crystal  symmetry  measured  functional  result
Cd3O(OH)4  P-3m1  -  r2SCAN+rVV10  density 5.59 g/cm³; energy above competing phases 22 meV/atom; cohesive energy 3.49 eV/atom
defect chalcopyrite HgIn2Te4  -  volume = 33.81 Å³/atom (diffraction)  r2SCAN+rVV10  volume 35.1 Å³ per atom